Compound; Space group; Case; Theory; Remark; Result; lab value
cubic In4Au9; P-43m, #215; -; r²SCAN; -; "small-sphere absorption in water over the 400–700 nm range 14 μm²/μm³; small-sphere absorption in water over the 700–1350 nm range 2.2 μm²/μm³"; -
rhombohedral VCrSc2O6; R3, #146; -; r²SCAN+U; -; "AFM ordering temperature (T_N) 66 K; MFA critical temperature T_c 92 K; Weiss constant θ 10 K; magnon bandwidth W 33 meV; maximum spin-wave velocity 4.4 km/s"; -
monoclinic LaCO; C2/m, #12; arsenic on the carbon site (AsC), sublattice concentration 1/8; DFT-LDA; doubtful: it includes the strain energy of another functional's geometry; ΔE_sub 1.85 eV; -
tetragonal Ni3Rh2Fe3Mn2; P4/mmm, #123; -; GGA-PBEsol; -; "density of states within about 0.2 eV of the Fermi energy 1.088 states/eV per atom; spin polarisation near the Fermi level 13.30 %; largest single-site spin moment (m_max) 2.676 μB"; -
rhombohedral SrGeF; R-3m, #166; -; HSE; -; volume 21.0 Å³/atom; -
tetragonal Mn4Ti5Mg; P4/mmm, #123; -; r²SCAN; -; "nearest-neighbour Ti–Mn distance 2.50 Å; nearest-neighbour Mg–Mg distance 3.01 Å"; -
Ti2V2Ni; I4/mmm; -; r²SCAN; -; "shear modulus 56 GPa; elastic modulus (E) 151 GPa"; -
double perovskite OsFeCa2O6; -; -; r²SCAN+U; -; "√⟨u_a²⟩ of Os at 298 K 0.052 Å; √⟨u_b²⟩ of Os at 298 K 0.051 Å; root-mean-square displacement of osmium along the c axis at 298 K 0.051 Å; √⟨u_a²⟩ of O at 298 K 0.078 Å; √⟨u_b²⟩ of O at 298 K 0.079 Å; root-mean-square displacement of oxygen along the c axis at 298 K 0.079 Å"; -
orthorhombic Au5Ba6As; Immm, #71; -; r²SCAN; -; "interband ε_2 at 3 eV 4.2; interband ε_2 at 5 eV 5.5"; -
SrCaSi; Pnma; -; r²SCAN; -; E_f -0.55 eV atom⁻¹; -
AlB2-type yttrium disilicide; -; -; r²SCAN; -; N(E_F) 0.61 per eV per atom; -
monoclinic SnPb2MgS4; P2/m, #10; -1.2% uniaxial deformation along [100]; GGA-PBEsol; -; lowest Γ-point phonon frequency excluding acoustic modes (imaginary reported as negative) 42.96 1/cm; -
orthorhombic magnesium oxide; Ibam, #72; -; r²SCAN; -; "c-axis hole effective mass 0.58 m₀; m_h* along b 2.0 m₀; a-axis hole effective mass 2.5 m₀"; -
Y3AlVS7; P63; -; r²SCAN; -; E_f -2.00 eV atom⁻¹; -
orthorhombic AlAuSeTe; I2_12_12_1, #24; -; r²SCAN; -; lowest Γ-point phonon frequency excluding acoustic modes (imaginary reported as negative) -35.85 1/cm; -
trigonal copper ditelluride; P-3m1, #164; -; r²SCAN+rVV10; -; "reflectance (λ = 450 nm) 80 %; reflectance (λ = 550 nm) 84 %; reflectance (λ = 633 nm) 85 %; reflectance (λ = 650 nm) 86 %"; -
tetragonal MnSrAs2; P4/nmm, #129; -; r²SCAN; -; "⟨q_Bader⟩(Sr) 1.42 e; ⟨q_Bader⟩(Mn) 0.74 e; ⟨q_Bader⟩(As) -1.08 e"; -
trigonal PtIrRh; P-3m1, #164; -; r²SCAN; -; "shear modulus 132 GPa; elastic modulus (E) 346 GPa"; -
monoclinic BaCoSe2O6; C2/c, #15; -; r²SCAN+U; -; "energy above the hull (EAH) 44 meV atom⁻¹; theoretical density 4.52 g/cm³"; -
BaSrNi2Sn2; P21/m; 2 + 2 superlattice; r²SCAN; -; E_f -0.49 eV atom⁻¹; -
YbAg2; Imma; -; r²SCAN; -; "spectral width of the hyperbolic regime 0.00 eV; absorptive part ε_2 of the interband dielectric function averaged from 800 to 2500 nm 47"; -
AgCuHgGeTe4; I-4; -; r²SCAN+rVV10; -; "shear modulus 17.4 GPa; elastic modulus (E) 46.9 GPa; Poisson ratio (ν) 0.35; theoretical density 6.64 g/cm³; K 50.4 GPa; elastic anisotropy index Aᵁ 0.98"; -
monoclinic Pu3FeTl2O12; C2/m, #12; -; HSE; -; theoretical lowest direct bandgap 2.12 eV; -
CoHfSnO6; P321; -; r²SCAN+U+rVV10; -; E_f -2.18 eV atom⁻¹; -
tetragonal VSnCrO6; P4_2nm, #102; -; r²SCAN+U; -; "average QTAIM atomic volume of Cr 7.6 Å3; average QTAIM atomic volume of Sn 9.7 Å3; average QTAIM atomic volume of V 6.2 Å3; average QTAIM atomic volume of O 11.9 Å3"; -
trigonal Cu3KS2; P-3m1, #164; -; HSE; -; theoretical lowest direct bandgap 2.63 eV; Cu3KS2 (C2/m): band gap 1.46 eV (powder, UV-vis absorption)
La2NiO4; Cmce; -; r²SCAN+U; -; "relative change in cell parameter a (%) for a relative volume change of 1% 0.32; percentage b-axis strain at 1% volumetric strain 0.21; percent expansion of the c axis for 1% volume expansion 0.47"; -
Li2ZrCl6; R-3; -; r²SCAN+rVV10; -; "layer exfoliation energy 11.4 meV/Å^2; energy per atom required to isolate a layer from the bulk 44 meV atom⁻¹; monolayer IP 8.53 eV; electron affinity of an isolated layer 4.35 eV"; -
Zn3SSe2; I-4m2; -; HSE; -; theoretical smallest direct gap 2.555 eV; -
orthorhombic AuRh5Sc6; Cmmm, #65; -; r²SCAN; -; "position of the reflectivity dip 430 nm; R at the reflectance dip 29 %"; -
Pt2Mo-type MoNi2; Immm; -; GGA-PBEsol; -; E_f -0.11 eV atom⁻¹; -
rhombohedral Ir5Sr6O15; R32, #155; -; r²SCAN; -; "⟨q_Bader⟩(Sr) 1.64 e; ⟨q_Bader⟩(Ir) 1.44 e; ⟨q_Bader⟩(O) -1.14 e"; -